DFT results

Compound; Space group; System; experiment; Functional; Remark; Highest zone-center phonon [cm⁻¹]
B2 nickel monoaluminide; Pm-3m; -; -; PBEsol; without LO-TO splitting; 304
LuBi2O4I; P4/mmm; -; -; PET-OMAD-S (machine-learned potential); without LO-TO splitting; 490
MgTiSe3 (magnesium titanium selenide); R-3; -; -; PET-OMAD-S (machine-learned potential); without LO-TO splitting; 300
BeC7N2; I-4m2; -; -; r2SCAN; without LO-TO splitting; 1330
ordered Cd0.5Zn0.5O; R3m; -; -; PET-OMAD-S (machine-learned potential); without LO-TO splitting; 538
cubic tantalum monocarbide; -; pressurized to 5 GPa; -; PBE; without LO-TO splitting; 562
intermetallic PtCuAl3; P3m1; -; -; SevenNet-0 (machine-learned potential); without LO-TO splitting; 325
wurtzite boron phosphide; -; biaxially strained by +1% in the (0001) plane; unstrained BP (zinc blende, F-43m): highest zone-centre phonon = 794 cm⁻¹ (300 K, Raman scattering); PBEsol; without LO-TO splitting; 791
Ru3Al; Immm; -; -; PET-OMat-S (machine-learned potential); without LO-TO splitting; 390
TaRuGe; P4/nmm; -; -; r2SCAN; without LO-TO splitting; 270
sodium fluoroberyllate (Na2BeF4); R-3; -; -; r2SCAN+rVV10; without LO-TO splitting; 885
Lu3InC (lutetium indium carbide); Pm-3m; -; -; PBEsol; without LO-TO splitting; 380
PbSc2Se4 (lead scandium selenide); Pnma; -; -; r2SCAN+rVV10; without LO-TO splitting; 292
L10 TiGa; P4/mmm; -; -; PBEsol; without LO-TO splitting; 272
Tl2VO2F3; Cm; -; -; r2SCAN; without LO-TO splitting; 900
B2 cobalt aluminide; -; pressurized to 9 GPa; -; EAM (force field); without LO-TO splitting; 418
AlBNP; P3m1; uniaxial strain ε = -1.5% along [1-100]; -; PBEsol; without LO-TO splitting; 858
ε-zirconium dihydride; I4/mmm; pressurized to 15 GPa; -; PBEsol; without LO-TO splitting; 1407
calcium hexaboride (CaB6); Pm-3m; -; highest zone-centre phonon = 1291 cm⁻¹ (13 K, Raman scattering); PET-OMAD-S (machine-learned potential); without LO-TO splitting; 1256
Ta3InC (tantalum indium carbide); Pm-3m; -; -; PET-OMAD-S (machine-learned potential); without LO-TO splitting; 705
zinc-blende cadmium(II) sulfide; F-43m; pressurized to 2 GPa; CdS (F-43m): highest zone-centre phonon = 246 cm⁻¹ (film, 4.1 nm, 100 K, in situ resonant Raman); PBEsol; without LO-TO splitting; 248
intermetallic IrNi; P-3m1; -; -; PET-OMat-S (machine-learned potential); without LO-TO splitting; 262
HgZnSe2; R3m; -; -; PBEsol; without LO-TO splitting; 209
BeTiSi (beryllium titanium silicide); P63/mmc; -; -; PET-OMAD-S (machine-learned potential); without LO-TO splitting; 688